How well do first-principles methods describe rutile-type FeF2?

Bulk modulus: lab: 103.7 GPa (298 K, from measured elastic constants); 100 GPa | calculated: r2SCAN+U, Reuss's bound at 300 K 105 GPa; vdW-DF-cx 103 GPa; B3LYP 100 GPa; r2SCAN 112 GPa; PBE 95.2 GPa; PBE0 104 GPa; PET-OMat-S (machine-learned potential) 93.08 GPa; PET-OMat, Reuss's bound at 300 K, on a structure that the potential relaxed and DFT didn't 85.9 GPa; BEEF-vdW 87.8 GPa; PBEsol 108 GPa; r2SCAN+rVV10 115 GPa; AM05 109 GPa; HSE06 104 GPa; RPBE 80.8 GPa
Density: lab: 4.28 g/cm³ (rutile) | calculated: r2SCAN+U+rVV10 4.29 g/cm³; r2SCAN 4.33 g/cm³; r2SCAN+U 4.24 g/cm³; PBEsol 4.342 g/cm³; PBE 4.16 g/cm³; HSE06 4.22 g/cm³; PBE+U 4.03 g/cm³
Néel temperature: lab: 78 K (crystalline); 79 K; 78.4 K (from the specific heat) | calculated: r2SCAN+U 58 K; r2SCAN+U fit to orders, Monte Carlo 58 K